Calculated properties

Compound & Space group & System & experimental value & Theory & Remark & Result \\
\hline
MgPdPt4As & P4/mmm & - & - & r2SCAN & - & interband imaginary permittivity ε″ at 0.5 eV 24; interband imaginary permittivity ε″ at 0.75 eV 29; interband imaginary permittivity ε″ at 1 eV 39; interband imaginary permittivity ε″ at 1.25 eV 49; interband imaginary permittivity ε″ at 1.5 eV 38; interband imaginary permittivity ε″ at 2 eV 34 \\
ordered InAs0.5Sb0.5 & No. 115 & - & InAs0.5Sb0.5 (alloy, zinc blende, F-43m): band gap = 0.11 eV (film, 5 K, magneto-infrared transmission) & PBEsol & - & calculated band gap Eg 0.0 eV \\
Cu2Zn5BeAl2Se4S6 & No. 5 & - & - & HSE06 & - & atomic volume 20 Å³ per atom \\
ThOsH6 & R-3m & - & - & r2SCAN & - & atomic volume 9 Å³ per atom \\
NiAl(110) on MoB(110) (α-MoB structure) & - & - & - & r2SCAN+rVV10 & - & ideal work of separation 3.42 J m-2; adhesion energy Wad (capped at twice the metal's surface energy) 3.42 J m-2; equilibrium contact angle 45 degrees; vertical distance across the interface 1.53 Å \\
TaW gate electrode on HfO2 & - & - & - & r2SCAN with HSE06 band edges & a learned potential made the glass; doubtful & p-SBH 4.045 eV \\
Ta2CoP & No. 11 & - & - & r2SCAN & - & orbital-resolved DOS at EF for Ta 5d (eV⁻¹ per Ta atom) 0.46; orbital-resolved DOS at EF for Co 3d (eV⁻¹ per Co atom) 0.74; orbital-resolved DOS at EF for P 3p (eV⁻¹ per P atom) 0.076 \\
BaSrPdF6 & No. 41 & - & - & r2SCAN & - & strongest IR peak position 285 cm-1; intensity of the strongest IR band 361 km/mol; sum of infrared (IR) band intensities 1883 km/mol; ωLO,max 566 cm-1 \\
Ni5GeSe2 & No. 139 & - & - & r2SCAN+rVV10 & - & mean net atomic charge of Ni from Bader analysis 0.08 e; mean net atomic charge of Ge from Bader analysis 0.22 e; mean net atomic charge of Se from Bader analysis -0.32 e \\
orthopyroxene-type MnGeO3 & - & - & ordered moment = 4.27 μB (orthorhombic, for Mn, 1.1 K, Mn II site) & AM05 & - & μ_spin(Mn) 4.01 μ_B \\
β-CrPO4 & - & (001) surface, top layer half a plane of Cr, then O & - & r2SCAN+U & - & displacement of surface chromium atoms away from the middle of the slab -0.39 Å \\
Sr2RhIr3Sb4 & No. 115 & - & - & r2SCAN & - & plasma energy 3.64 eV; rms electron group velocity at EF 5.15 ×10⁵ m/s; resistivity–mean free path product (ρλ) 20.4 ×10⁻¹⁶ Ω m²; minimum plasma frequency 1.49 eV; ωp,max 4.33 eV; figure of merit ρλ along the optimal transport axis 14.4 ×10⁻¹⁶ Ω m² \\